Crystal, Space group, System, observed, Theory, Remark, Highest zone-center phonon frequency [cm⁻¹]
Cs2AgBiBr6 double perovskite, -, at a pressure of 3 GPa, "Cs2AgBiBr6 (Fm-3m): highest zone-centre phonon = 177 cm⁻¹ (by Raman spectroscopy, on a single crystal)", PBEsol, without LO-TO splitting, 206
GaAlAsBi, R3m, -, -, PBE, without LO-TO splitting, 333
Li2CAs2, I4/mmm, -, -, PET-OMat-S (machine-learned potential), without LO-TO splitting, 1037
cubic Li3Sb, -, "biaxial ε∥ = +1.6%, (001) plane", -, PBEsol, without LO-TO splitting, 342
CaGaSiH, P3m1, "biaxial ε∥ = -1.5%, (0001) plane", -, PBEsol, without LO-TO splitting, 1154
hexagonal close-packed Pb, -, -, -, PBEsol, without LO-TO splitting, 66
Al2PN, P-4m2, -, -, PBE, without LO-TO splitting, 510
calcite-type CdCO3, -, -, "highest zone-centre phonon = 1393 cm⁻¹ (powder, Raman at ambient conditions)", r²SCAN, without LO-TO splitting, 1404